Calculated properties

Y3ScPd8Cu4 in Immm by SevenNet-l3i5 (machine-learned potential) => volume 17 Å³ per atom
Y2TeS2 in Immm by r²SCAN+rVV10 => volume 30 Å³ per atom
KMgPCl6 in P312 by DFT (PBEsol) => volume 27 Å³ per atom
Al2Ga2BP5 in R3m, R3m order with 29% unlike pairs by PET-OMAD-S (machine-learned potential) => volume 18 Å³ per atom
HfS2Br2 in C2/m by rev-vdW-DF2 => volume 26 Å³ per atom
Ca3Ag2Zn in P2/m by PET-OMAD-S (machine-learned potential) => volume 24 Å³ per atom
Nb0.75Mn0.25NiP in Pnma, configurationally random alloy by r2SCAN meta-GGA => volume 13 Å³ per atom
HfTiReAu in P4/nmm by r2SCAN meta-GGA => volume 17 Å³ per atom
struvite-type TlMgPO4·6H2O by r²SCAN+rVV10 => volume 9 Å³ per atom
SrBi2O6 in P-31m by DFT (PBEsol) => volume 16 Å³ per atom; vs measured: volume 15.77 Å³/atom (diffraction)
InCu in P63/mmc by r²SCAN+SOC => volume 19 Å³ per atom
SrLuCo4Ge4 in Cmmm by PET-OMat-S (machine-learned potential) => volume 16 Å³ per atom
MgGa2Te3Se in P1 by r²SCAN+rVV10 => volume 30 Å³ per atom
Ce5N4F in C2/m by r2SCAN meta-GGA => volume 17 Å³ per atom
Ir2S3 in Pbcn by r2SCAN meta-GGA => volume 16 Å³ per atom
BaInSnH in P3m1 by mBEEF => volume 27 Å³ per atom
Sb3O2F5 in P2/c by r²SCAN+rVV10 => volume 16 Å³ per atom; vs measured: volume 16.76 Å³/atom (diffraction)
Cs2Pb2O3 in I213 by vdW-DF3-opt2 => volume 26 Å³ per atom
wurtzite-stannite Ag2HgSnSe4, +2% uniaxial strain along [001] by SOGGA => volume 27 Å³ per atom; vs measured: unstrained Ag2HgSnSe4 (Pmn21): volume 27.13 Å³/atom (diffraction)
W3Ir in Pm-3n by DFT (PBEsol) => volume 15 Å³ per atom
C16H20FeLiN in P-1 by r²SCAN+rVV10 => volume 8 Å³ per atom
Ti2Ta3Rh in C2/m by r2SCAN meta-GGA => volume 17 Å³ per atom
KAg2Br3 in Pmmn by r²SCAN+rVV10 => volume 28 Å³ per atom
ZnV3O7 in Pnma by r²SCAN+U => volume 12 Å³ per atom